DFT-r2SCAN run on AgCa₂Ga₇ (space group P4mm, #99) finished: color coordinate L* = 82, CIELAB a* (+ red, − green) = 2, b* coordinate in CIELAB colour space = -2, colour coordinate C* (CIELAB) = 3
DFT-PBEsol run on NiPdSnTi (space group F4̄3m, #216) finished: lowest zone-centre optic mode frequency (negative when imaginary) = 87.45 1/cm
r2SCAN+rVV10 shifted to the HSE06 gap run on Fr4TiSe4 (space group I-42m) finished: zero-frequency electronic refractive index = 2.07, high-frequency dielectric constant ε_∞ = 4.26, optical constant n at 589 nm = 2.20, Δn (long-wavelength limit) = 0.014, refractive-index anisotropy at 589 nm = 0.016, Abbe no. = 8.7
PET-MAD-S 1.6+D3(BJ) (machine-learned potential) run on mercuric telluride (space group F4̄3m, #216), +2.4% biaxial strain in the (001) plane finished: average volume per atom = 35.2 Å³/atom; vs experimental value: unstrained HgTe (F-43m): volume = 33.85 Å³/atom (diffraction)
DFT (LDA) run on FeGeN₂ (space group P6₃/mmc, #194) finished: total magnetic moment per atom = 0.40 μ_B/atom
r2SCAN+rVV10 run on I₂PaSe₂ (space group C2/m, #12) finished: I-site V_zz = -16.7 ×10²¹ V/m², EFG asymmetry parameter η at the I site = 0.71, magnitude of the I quadrupole coupling constant = 278 MHz, highest-frequency I NQR line = 77.0 MHz
DFT-HSE06 run on Cd₂HgSSe₂ (space group Cmc2₁, #36), fluorine substituting for selenium finished: trap level E_t − E_v (+1/0) = 1.20 eV, trap depth E_c − E_t (+1/0) = 0.00 eV
r2SCAN+rVV10 run on K4Y3PaTe8 (space group R-3m) finished: largest sphere-integrated spin magnetisation = 1.44 μ_B
DFT-r2SCAN run on GdO₂Sc (space group R3̄m, #166) finished: elastic stiffness constant C11 = 179 GPa, elastic stiffness constant C12 = 63.8 GPa, elastic stiffness constant C13 = 90.1 GPa, elastic stiffness constant C33 = 263 GPa, elastic stiffness constant C44 = 54.4 GPa, elastic stiffness constant C14 = -12.4 GPa
DFT-r2SCAN run on As₂BiS₃Sc₆ (space group C2/m, #12) finished: density of states at the Fermi level with spin-orbit coupling = 0.40 per eV per atom
DFT-HSE06 run on ordered W₀.₂₅Mo₀.₇₅N (space group P3̄m1, #164) finished: single-crystal elastic constant C33 = 849.4 GPa, single-crystal elastic constant C44 = 257.9 GPa, Poisson's ratio (Hill) = 0.245, speed of sound (longitudinal, polycrystalline) = 8.132 km/s, polycrystalline transverse sound velocity = 4.727 km/s, Debye temperature (elastic) = 729.5 K
r2SCAN+rVV10 run on Al₂Sb₂Y₅ (space group Cmce, #64) finished: per-atom electron population of the occupied Sb(5p) states = 3.9, DOS-weighted average of E − E_F over occupied Sb 5p states = -2.84 eV